First-principles data

crystal  symmetry  functional  result  experiment
MnPtSb  F-43m  DFT (r2SCAN)  atomic volume 20.0 Å^3/atom  volume 19.81 Å³/atom (diffraction)
Ta2ZnAl3  P6_3/mmc, hexagonal  DFT (r2SCAN)  ρλ product along the least favorable axis 21.2 ×10⁻¹⁶ Ω m²  -